DFT results

| crystal | symmetry | case | theory | remark | ω_max(Γ) [cm-1] | lab value |
|---|---|---|---|---|---|---|
| BaSrSn2Se6 | Amm2 | - | PBEsol | without LO-TO splitting | 170 | - |
| monoclinic B2ClBr5 | Pm, no. 6 | pressure: 8 GPa | rVV10 | without LO-TO splitting | 870 | - |
| trigonal RuCu4Al3 | P3m1, no. 156 | - | MACE-MPA-0 (machine-learned potential) | without LO-TO splitting | 314 | - |
| tetragonal MgSc2Ru | P4/mmm, no. 123 | - | PBEsol | without LO-TO splitting | 286 | - |
| rhombohedral LaBiGa2O6 | R3, no. 146 | - | CAM-B3LYP+SOC | without LO-TO splitting | 727 | - |
| beta-MnB | - | +2% isotropic strain within the (100) plane | PBEsol | without LO-TO splitting | 734 | - |
| LiCaIrH6 | F-43m | - | HSE06 | without LO-TO splitting | 2116 | - |
| rhombohedral AlB4N4P | R3m, no. 160 | [11-20]–[1-100] shear strain: +3.6% | r2SCAN | without LO-TO splitting | 1153 | - |
| orthorhombic NbRuIrCo | Pmmm, no. 47 | pressure: 3 GPa | HSE06 | without LO-TO splitting | 234 | - |
| hexagonal Mo3Ru2Ni | P-6m2, no. 187 | - | PET-OMat-S (machine-learned potential) | without LO-TO splitting | 230 | - |
| pyrite-type MgO2 | - | - | PBEsol+D3 | without LO-TO splitting | 897 | - |
| BiSeBr | P63mc | +1.5% biaxial strain in the (0001) plane | r2SCAN+D3(BJ) | without LO-TO splitting | 185 | BiSeBr (Pnma): highest zone-centre phonon = 180 cm⁻¹ (film, Raman) |